First-principles data

| formula | space group | system | theory | remark | result | expt. |
|---|---|---|---|---|---|---|
| CaCoC2 | Amm2 | - | r2SCAN | - | ΔHf -0.12 eV/atom | - |
| Y4C7 | P21/c | conduction electrons | HSE06 with spin–orbit coupling | - | thermoelectric power (TEP) at 900 K with doping of 1e+18 per cubic centimetre -687 uV/K; thermoelectric power (TEP) at 900 K with doping of 1e+19 per cubic centimetre -517 uV/K; thermoelectric power (TEP) at 900 K with doping of 1e+20 per cubic centimetre -320 uV/K; thermoelectric power (TEP) at 900 K with doping of 1e+21 per cubic centimetre -134 uV/K | - |
| SrC2 | P-1 | - | PET-OMAD-S (machine-learned potential) | - | mean atomic volume 18.9 Å^3/atom | SrC2 (I4/mmm): volume 19.09 Å³/atom (diffraction) |
| Sr3Ag2In9 | Immm | - | r2SCAN | - | principal EFG component Vzz at the Ag site -1.07 ×10²¹ V/m²; (Vxx − Vyy)/Vzz at the Ag site 0.42 | - |
| Ga2BP2As | I-4m2 | - | PET-OMat-S (machine-learned potential) | - | ΔHf -0.15 eV/atom | - |
| Mg2AuGaSe4 | I-42m | (0 0 1) facet, terminated by half a plane of Mg over 2 Se, from the bulk band edges | HSE06 | - | surface ionisation energy 6.93 eV | - |
| SrMgRuSi2 | P4/nmm | - | PBEsol | - | mean atomic volume 19.3 Å^3/atom | - |
| MoS2 | - | F migration by the interstitial mechanism, bulk 2H, charge -1 | RPA+ on HSE06's orbitals | r2SCAN's barrier changed by -0.11 eV from the smaller supercell to the larger, so it may not be converged in the cell's size; The program warned of gap_may_close; this method missed its lab check | energy barrier for diffusion within the (0 0 1) plane 1.16 eV | - |
| rock-salt LaS | - | - | HSEsol | the same as without the splitting, since it is a metal in HSEsol | ω_max(Γ) with LO-TO splitting 274 cm-1 | - |
| KNiAu3(CN)6 | P312 | - | r2SCAN | - | 3p orbital population per K atom (occupied states) 6.0; VBM-referenced center of mass of the occupied K 3p partial DOS -12.64 eV; 3d orbital population per Ni atom (occupied states) 8.2; VBM-referenced center of mass of the occupied Ni 3d partial DOS -2.01 eV; 5d orbital population per Au atom (occupied states) 9.5; VBM-referenced center of mass of the occupied Au 5d partial DOS -2.80 eV | - |
| TiMnRhGe | F-43m | - | optB88-vdW | - | lowest zone-center optical phonon frequency (negative if imaginary) 205.0 cm-1 | - |
| Bi4V2O11 | P21/c | - | r2SCAN | - | distance between the nearest vanadium and oxygen atoms 1.66 Å; distance between the nearest bismuth and oxygen atoms 2.18 Å | - |
| C13H13F2NO5 | P-1 | - | r2SCAN | - | bandgap (r2SCAN, SOC not included) 2.44 eV | - |
| A15 Nb3Sn | - | - | revPBE | - | magnetic moment per atom 0.00 Bohr magnetons per atom | - |
| Hf2Si | I4/mcm | (2 1 1) facet | LDA | - | surface energy σ 2.42 J m-2 | - |
| ScRuP | P-62m | - | r2SCAN | - | bare Drude plasma energy 4.10 eV; lowest of the three principal unscreened plasma energies 1.52 eV; lowest bulk plasmon energy 20.38 eV; threshold photon energy ħω_ib for interband absorption 0.38 eV; solar absorptance αs (opaque) 48 %; T_vis of a 10 nm film 23 % | - |